DFT-r2SCAN predicts that orthorhombic MgSi (space group Cmcm) has a second-order elastic constant C11 of 99.6 GPa, a second-order elastic constant C12 of 43.7 GPa, a second-order elastic constant C13 of 39.3 GPa, a second-order elastic constant C22 of 109 GPa, a second-order elastic constant C23 of 43.7 GPa and a second-order elastic constant C33 of 159 GPa.
r2SCAN+rVV10 with HSE06 band edges predicts that Ga on Ge's site in Ge3SeS2 (space group P21/m) (site 2e at 0.34 0.25 0.83, in the growth that favours it most) has a defect formation energy at mid-gap of 0.58 eV.
DFT-r2SCAN gives the (210) surface of Zn2SiO4-III (space group Pnma) a surface ionization energy of 7.30 eV.
r2SCAN+rVV10 with HSE06 band edges gives the PbSe(100)/CaMg2N2(0001) heterojunction a barrier height for holes going from the film to the substrate of 0.200 eV and a barrier height for electrons going from the substrate to the film of -2.80 eV.
DFT-r2SCAN predicts that YMgTiS4 (space group Imma) has a B/G of 2.61, a longitudinal speed of sound of 5.93 km s⁻¹, a transverse sound velocity of 2.99 km s⁻¹, an average acoustic velocity of 3.35 km s⁻¹, a Debye temp. of 354 K and a minimum phonon thermal conductivity of 0.84 W/(m·K).
r2SCAN+U gives Cu2ZnOsO6 (space group C2/c) a magnitude of the Zn quadrupole coupling constant of 14.9 MHz and a Zn NQR frequency ν_NQR (highest line) of 4.25 MHz.
DFT-PBEsol gives orthorhombic InGa3As2Sb2 (space group Amm2) (at 8 GPa) a wavenumber of the lowest-lying optical phonon at the Brillouin zone centre (negative if imaginary) of 11.66 1/cm.
DFT-r2SCAN predicts that InVO4 (space group P-1) has a net magnetization of 0.00 μB/atom.
DFT-r2SCAN gives YPd5P2 (space group Immm) an optical absorption per unit volume of a small spherical particle in water between 400 and 700 nm of 20 μm²/μm³ and an optical absorption per unit volume of a small spherical particle in water between 700 and 1350 nm of 6.5 μm²/μm³.
r2SCAN+rVV10 gives tetragonal LaRuSb2 (space group P4/nmm) an imaginary part of the dielectric constant due to interband transitions at 3 eV of 8.3 and an imaginary part of the dielectric constant due to interband transitions at 5 eV of 8.8.
DFT-HSE06 predicts that triclinic KLaCu2B2S6 (space group P1) has an εs of 9.2.
r2SCAN+rVV10 gives tetragonal In2GaSe4 (space group I-42m) an electronic density of states at the Fermi level N(EF) of 0.33 per eV per atom.
r2SCAN+rVV10 and r2SCAN gives trigonal AgScTe2 (space group P-3m1) a wavenumber ν̃ of the most intense IR line of 164 1/cm, an integrated molar absorption coefficient of the strongest IR band of 1240 km/mol, a total infrared intensity of 1559 km/mol and a largest ωLO among the polar modes of 250 1/cm.
MGGAC gives orthorhombic Ga2AlP3 (space group C2221) a calculated minimum direct band gap of 2.308 eV.
DFT-r2SCAN gives Fe3Rh2Pt (space group P4/mmm) a largest on-site spin moment (sphere-integrated) of 3.35 Bohr magnetons.
DFT-r2SCAN predicts that NdCrOSe2 (space group C2/m) (at 600 K) has a lattice thermal conductivity along the a axis of 2.8 W/(m·K), a lattice thermal conductivity along [010] of 4.2 W/(m·K) and a κph ∥ c of 2.5 W/(m·K).
DFT-r2SCAN predicts that monoclinic Ge6Se2Te3S (space group C2) has a wavenumber of the lowest-lying optical phonon at the Brillouin zone centre (negative if imaginary) of -75.31 1/cm.
DFT-r2SCAN predicts that Y2PtSi3 (space group Imm2) has a cell volume per atom of 19.5 Å3/atom.
DFT-r2SCAN predicts that tetragonal MgIn2GeN4 (space group I-42m) (temp. 600 K) has an intragranular κ_lat along the a axis (grain size 100 nm) of 13 W/(m·K), a b-axis lattice thermal conductivity of a single 100 nm grain of 13 W/(m·K) and a lattice thermal conductivity κL of an individual 100 nm crystallite along the c axis of 11 W/(m·K).
DFT (LDA) gives δ-Pd2Al3 (space group P-3m1) an average DOS within approximately ±0.4 eV of the Fermi level of 0.231 states/eV per atom.
rVV10 gives AlB2-type CrB2 (space group P6/mmm) a heat of formation of -0.29 eV per atom. Measurements on CrB2 (P6/mmm) find a formation enthalpy of -119 kJ/mol (at 298 K, by solute-solvent drop calorimetry).
r2SCAN+U gives orthorhombic Ba2MnNbO6 (space group Pnma) a 5p orbital population per Ba atom (occupied states) of 5.9, a normalized first moment of the occupied Ba 5p projected density of states about the VBM of -11.06 eV, a 3d orbital population per Mn atom (occupied states) of 4.9, a normalized first moment of the occupied Mn 3d projected density of states about the VBM of -3.73 eV, a 4d orbital population per Nb atom (occupied states) of 2.6 and a normalized first moment of the occupied Nb 4d projected density of states about the VBM of -4.23 eV.
DFT-r2SCAN gives triclinic Li6Be2O5 (space group P-1) a net magnetization of 0.00 μB/atom.
DFT-r2SCAN gives rhombohedral Ag6HgF12 (space group R-3) a net magnetization of 0.21 μB/atom.